Simulation summary

HSE06@PBE run on hexagonal La2O3 (P-3m1) finished: calculated E_gap = 5.7 eV; vs lab value: band gap = 6.0 eV (approximate)
PBEsol run on Ag1 As1 Sr1 (P63/mmc) finished: volume = 24 A^3/atom; vs lab value: volume = 24.55 Å³/atom (diffraction)
r2SCAN+rVV10 run on PdBrF (P3m1) finished: volume = 20 A^3/atom
r2SCAN run on C1 S1 Zr2 (P-6m2) finished: compression modulus = 173 GPa; vs lab value: C1 S1 Zr2 (MAX 211): bulk modulus = 186 GPa (anvil cell compression)
LDA run on Ir6 Nb1 Ta1 (Fm-3m) finished: formation energy from the elements = -0.7 eV atom⁻¹
PBEsol+DMFT at 600 K with no U on the anions run on Fe1 Na2 O3 (C2/m), double counting: following, kelvin: 600 finished: relative DMFT spectral weight of the magnetic ions at the poorer gap edge (taken as 0 for no gap or a gap set by a wide band) = 44 %
r2SCAN run on Mg2 P2 Sr1 (P-3m1) finished: volume = 23 A^3/atom
r2SCAN run on SrCrO2 (P4/mmm) finished: net magnetization = 0.0 μ_B/atom
r2SCAN run on EuPdAg4 (R3m) finished: elastic shear modulus = 33 GPa, elastic modulus (E) = 88 GPa
the Bethe-Salpeter equation (on r2SCAN's bands) run on CaNbO2N (Cc) finished: Eb^BSE (lowest singlet exciton) = 0.366 eV, energy of the first bright exciton relative to the lowest singlet exciton = 0.000 meV, total oscillator strength f_tot of the first bright exciton = 0.55 per nm³, singlet–triplet energy gap ΔEST = 130.7 meV
a fit to the RPA's screening (on r2SCAN's bands) run on Sn2P2Se6 (Pc) finished: screening parameter = 1.19 Å⁻¹
r2SCAN+D4 run on As2 Ge2 Te5 (P-3m1) finished: formation energy from the elements = 0.0 eV atom⁻¹